DFT results

mercury cadmium sulfide HgCdS$_{2}$ [Pnma]
functional: r2SCAN+rVV10
average Bader volume of Hg: 24.5 Å³
average Bader volume of Cd: 18.9 Å³
average Bader volume of S: 26.3 Å³

Ag (110) (Fm$\bar{3}$m)/RuAl (110) (Pm$\bar{3}$m)
functional: r2SCAN+rVV10
interfacial work of separation: 2.73 J m⁻²
shortest film–substrate distance: 2.64 Å
interfacial contact potential: -0.684 eV

La$_{2}$Pd$_{2}$Ag intermetallic [P4/mbm]
functional: r2SCAN
unscreened plasma frequency: 3.42 eV
Fermi-surface rms average of v$_{F}$: 3.80 ×10⁵ m/s
electrical resistivity times electron MFP: 17.4 ×10⁻¹⁶ Ω m²
ħω_p,min: 3.34 eV
maximum plasma frequency: 3.56 eV
resistivity scaling figure of merit ρλ for the best axis: 15.3 ×10⁻¹⁶ Ω m²

TbNi2B2C [I4/mmm]
functional: r2SCAN
formation enthalpy: -0.57 eV/atom

CaPdAu$_{2}$Ga$_{4}$ intermetallic [R$\bar{3}$m]
functional: r2SCAN
formation enthalpy: -0.43 eV/atom

sodium molybdenum bromide Na$_{2}$MoBr$_{6}$ [R$\bar{3}$]
functional: r2SCAN+U+rVV10
vibrational free energy at 50 K: 21 meV atom⁻¹
vibrational free energy at 100 K: 14 meV atom⁻¹
vibrational free energy at 200 K: -13 meV atom⁻¹
vibrational free energy at 298 K: -52 meV atom⁻¹
vibrational free energy at 600 K: -215 meV atom⁻¹
vibrational free energy at 1000 K: -491 meV atom⁻¹

Pb$_{4}$ZrTi$_{3}$O$_{12}$ (PZT 25/75) [I4mm]
functional: r2SCAN+rVV10
formation enthalpy: -2.63 eV/atom

Fe$_{5}$Co$_{2}$ intermetallic [R$\bar{3}$m]
functional: r2SCAN
magnetic moment per atom: 2.47 μB/atom

Sc$_{3}$Co$_{2}$NiSn$_{3}$ intermetallic [P$\bar{6}$2m]
functional: r2SCAN
maximum sphere-projected spin moment: 1.17 μB
splitting between spin-up and spin-down bands averaged over the top 1 eV of filled states: 0.007 eV
avg. spin splitting (CBM to CBM + 1 eV): 0.008 eV
maximum current spin polarization: 0.0 %
E(best non-AM order) − E(best AM order): 1.1 meV per magnetic atom

calcium copper gallium fluoride CaCu$_{2}$GaF$_{8}$ [C2/m]
functional: r2SCAN+U
abs(C$_{Q}$) for Cu: 48.5 MHz
max. NQR freq. (Cu): 25.4 MHz
V$_{zz}$ at the Ga nucleus: 1.41 ×10²¹ V/m²
gallium electric field gradient (EFG) asymmetry parameter: 0.20
abs(C$_{Q}$) for Ga: 5.83 MHz
max. NQR freq. (Ga): 2.93 MHz

TiCu$_{2}$Al intermetallic [P2/m], Ti$_\text{Al}$ (q = 0), 36-atom simulation cell
functional: HSE06
near-Fermi-level density of states (DOS, window half-width ≈ 0.4 eV): 0.569 states/eV per atom

Ba$_{3}$In$_{2}$O$_{4}$S$_{2}$ [I4/mmm], (101) surface, 12.7 Å thick layer
functional: r2SCAN+D3(BJ)-ATM
surface energy per unit area: 0.90 J m⁻²

SnZr$_{2}$S$_{3}$Se$_{3}$ [R3]
functional: rev-vdW-DF2
remark: doubtful: the gap is so narrow that the bands may be crossed or inverted
computed minimum direct energy gap: 0.624 eV

zirconium tantalum carbide ZrTa$_{3}$C$_{4}$ [I4/mmm], V$_\text{Ta}$ (q = 0) (site 1 of 2), 40-atom host supercell, chemical potentials taken from the elemental phases
functional: r2SCAN
remark: doubtful
defect formation enthalpy ΔH$_{f}$: 4.68 eV

Ba$_{2}$RhCuGa$_{6}$ intermetallic [R$\bar{3}$m]
functional: r2SCAN
5d-projected local density of states at the Fermi level per eV per barium atom: 0.36
4d-projected local density of states at the Fermi level per eV per rhodium atom: 0.59
3d-projected local density of states at the Fermi level per eV per copper atom: 0.13
4s-projected local density of states at the Fermi level per eV per gallium atom: 0.063
4p-projected local density of states at the Fermi level per eV per gallium atom: 0.35

Al0.375Ga0.625N/In0.0625Ga0.9375N on GaN(0001)
functional: HSE06 with spin–orbit coupling
remark: this method failed a lab check: barrier for holes
valence band offset of the first layer with respect to the second layer: -0.314 eV

zinc beryllium telluride Zn$_{3}$BeTe$_{4}$ [I$\bar{4}$2m], F$_\text{Te}$
functional: r2SCAN+rVV10 with HSE06 band edges
(−/+) level relative to the valence band maximum: 1.26 eV
(−/+) level's depth below the conduction band minimum: 1.53 eV
(2−/−) level relative to the valence band maximum: 1.99 eV
(2−/−) level's depth below the conduction band minimum: 0.79 eV
(3−/2−) level relative to the valence band maximum: 2.55 eV
(3−/2−) level's depth below the conduction band minimum: 0.24 eV

FePdOTe [P4/nmm]
functional: r2SCAN
remark: metallic, and in good metals electrons carry most of the heat
Pugh's ratio B/G: 3.31
speed of sound (longitudinal): 3.98 km s⁻¹
transverse speed of sound: 1.85 km s⁻¹
v$_{m}$: 2.08 km s⁻¹
T$_{Debye}$: 241 K
lower limit of lattice thermal conductivity: 0.65 W m-1 K-1

C$_{7}$H$_{15}$B$_{10}$N [P$\bar{1}$]
functional: r2SCAN+rVV10 shifted to the HSE06 gap
principal refractive index at 589 nm (axis inclined 50° to c): 1.70
principal refractive index at 589 nm (axis inclined 47° to c): 1.85
real part of the refractive index at 589 nm with the electric field 40° off the a axis: 1.90

MnCoSn intermetallic [Pmmn]
functional: r2SCAN
V$_{zz}$ at the Mn nucleus: 7.95 ×10²¹ V/m²
manganese electric field gradient (EFG) asymmetry parameter: 0.16
abs(C$_{Q}$) for Mn: 63.4 MHz
max. NQR freq. (Mn): 18.9 MHz

ZrPt intermetallic [Cmcm]
functional: r2SCAN
ε″ (interband, 0.5 eV): 55
ε″ (interband, 0.75 eV): 54
ε″ (interband, 1 eV): 43
ε″ (interband, 1.25 eV): 30
ε″ (interband, 1.5 eV): 24
ε″ (interband, 2 eV): 16

Ge$_{4}$Si [C2/m], Ga$_\text{Si}$, 16.7% Ga-doped
functional: AM05
computed maximum gap around the Fermi energy: 0.267 eV
computed HOMO-LUMO gap: 0.000 eV
measured: undoped Ge0.8Si0.2 (diamond, random alloy, Fd-3m): band gap = 0.85 eV (300 K)

HfBe$_{5}$ intermetallic [P6/mmm]
functional: r2SCAN
bulk modulus K: 134 GPa

AcHBrCl [R3m]
functional: HSE06
computed bandgap: 5.52 eV

magnesium rhodium arsenide MgRh$_{6}$As$_{4}$ [P$\bar{6}$m2]
functional: r2SCAN
colour parameter L*: 74
a* (CIELAB colour): 1
colour coordinate b*: -2
CIELAB chroma: 3

Ag2ZnSiS4 [Pc]
functional: r2SCAN
formation enthalpy: -0.62 eV/atom

K$_{2}$Ti$_{4}$O$_{9}$ (potassium tetratitanate) [C2/m]
functional: SevenNet-l3i5 (machine-learned potential)
average volume per atom: 13.8 A^3/atom

Ti$_{57}$Y$_{43}$ metallic glass
functional: r2SCAN
remark: a learned potential made the glass
gravimetric density: 4.525 g/cm3
average CN: 11.807
bond length (mean): 3.196 Å
formation energy per atom: 0.215 eV/atom

Li$_{3}$Ni$_{3}$Sn$_{2}$ intermetallic [R3m]
functional: r2SCAN
bulk resistivity times mean free path along the axis where the product is largest: 23.9 ×10⁻¹⁶ Ω m²

Sc$_{4}$RhPd$_{2}$ intermetallic [R$\bar{3}$m]
functional: r2SCAN
reflectivity (450 nm): 32 %
reflectivity (550 nm): 47 %
reflectivity (633 nm): 52 %
reflectivity (650 nm): 52 %

Y$_{3}$ScIn$_{12}$ intermetallic [P4/mmm], (100) surface, top layer 8 In, then Y$_{3}$ScIn$_{4}$
functional: r2SCAN
work function: 4.23 eV

La$_{6}$PtAs$_{2}$Se$_{3}$ [C2/m]
functional: r2SCAN+rVV10
V$_{zz}$ at the As nucleus: 1.41 ×10²¹ V/m²
arsenic electric field gradient (EFG) asymmetry parameter: 0.33
abs(C$_{Q}$) for As: 10.6 MHz
max. NQR freq. (As): 5.41 MHz